| Compound | Symmetry | Case | Theory | Average volume per atom [Å³/atom] | experiment |
|---|---|---|---|---|---|
| zinc-blende CdS | F-43m | (001) biaxial strain, ε = -1.2% | PBEsol+D3 | 24 | unstrained CdS (F-43m): volume 24.81 Å³/atom (diffraction) |
| VTaC$_2$ | P-3m1 | - | revPBE | 11 | - |
| Cu3I2Cl | Imm2 | - | r²SCAN+D4 | 24 | - |
| Al2GaN3 | I4/mmm | - | PBEsol | 9 | - |
| Ga$_2$ZnO$_4$ | Imma | - | r2SCAN | 10 | - |
| SrCsCl$_3$ | Cmcm | - | r²SCAN+rVV10 | 33 | - |
| LiScSi | F-43m | - | r2SCAN | 21 | - |
| Tl5S2I | P4/mbm | - | r²SCAN+rVV10 | 32 | - |
| TaOsLi$_2$O$_6$ | Pc | - | r2SCAN | 10 | - |
| NiCoFe | I4mm | - | EAM (force field) | 11 | - |
| Rb2PbF4 | I4/mmm | - | r²SCAN+rVV10 | 23 | - |
| B1 TiC | - | - | PW91 | 10 | volume 10.13 Å³/atom (diffraction) |
| CsRhSe$_2$O$_8$ | P-3 | - | r²SCAN+rVV10 | 16 | - |
| PtSn3SiO4 | R3m | - | r²SCAN+rVV10 | 15 | - |
| RhYSr$_3$O$_6$ | R-3c | - | r2SCAN | 14 | - |
| RbTiF4 | P4/mbm | - | r²SCAN+U | 16 | - |